Formula	Symmetry	Case	Functional	Result	experiment
SnTl₂S₃	C2/m	-	BLYP	mean atomic volume 34.8 Å³/atom	volume 27.15 Å³/atom (diffraction)
AuNaK₂O	P4/mmm	-	MACE-MPA-0 (machine-learned potential)	frequency of the lowest Γ-point optical mode (negative values denote imaginary frequencies) 30.46 cm⁻¹	-
AuZr₄Ge (101)	P4/mcc	6.3 Å thick layer	PET-OMat-S (machine-learned potential)	surface energy 1.48 J/m2	-
BiPdTi	I4/mmm	-	r²SCAN	elastic stiffness C11 113 GPa; elastic stiffness C12 100 GPa; elastic stiffness C13 58.6 GPa; elastic stiffness C33 144 GPa; elastic stiffness C44 27.8 GPa; elastic stiffness C66 58.4 GPa	-
CuCaSi	P6₃/mmc	-	r²SCAN	ρλ along the worst axis 38.2 ×10⁻¹⁶ Ω m²; spin polarization of the current -8 %	-
BaPt2In	R-3m	-	r²SCAN	modulus of the indium nuclear quadrupole coupling e²Qq/h 418 MHz; position of the highest-frequency peak in the indium NQR spectrum 69.7 MHz	-
BiAgCsCl₆	C2	-	r²SCAN+rVV10 shifted to the HSE06 gap	refractive index for 589 nm light polarised at an angle of 36° to the a-axis 1.66; 589 nm refractive index for polarization 39° off the c-axis 2.01; index of refraction along b at a wavelength of 589 nm 2.07	-
Al₂Ru₂Mg	P4/mbm	-	r²SCAN	interband part of Im ε(ω) at a photon energy of 3 eV 6.9; interband part of Im ε(ω) at a photon energy of 5 eV 8.4	-
Rh2VIn	P4/mmm	-	r²SCAN	Rh 4d projected DOS at the Fermi level (states/eV per Rh atom) 0.39; V 3d projected DOS at the Fermi level (states/eV per V atom) 0.91; In 5s projected DOS at the Fermi level (states/eV per In atom) 0.016; In 5p projected DOS at the Fermi level (states/eV per In atom) 0.13	-
SiI3	R-3	-	HSE	theoretical smallest direct gap 3.79 eV; theoretical band gap with SOC 3.53 eV; theoretical minimum direct band gap with spin-orbit coupling 3.61 eV	-
cesium guanidinate	Pnma	carbon 1s core state, reference: graphite, in space group 194	r²SCAN	core-electron binding energy (CEBE) measured from the VB top 286.28 eV; core-level shift 1.88 eV; ΔBE (initial-state contribution) 0.44 eV; screening contribution to the core-level shift 1.44 eV	-
BaInF5	Pmc21	-	r²SCAN	E above hull 32 meV atom⁻¹; atomization energy per atom 4.68 eV atom⁻¹; crystal density 5.69 g/cm³	-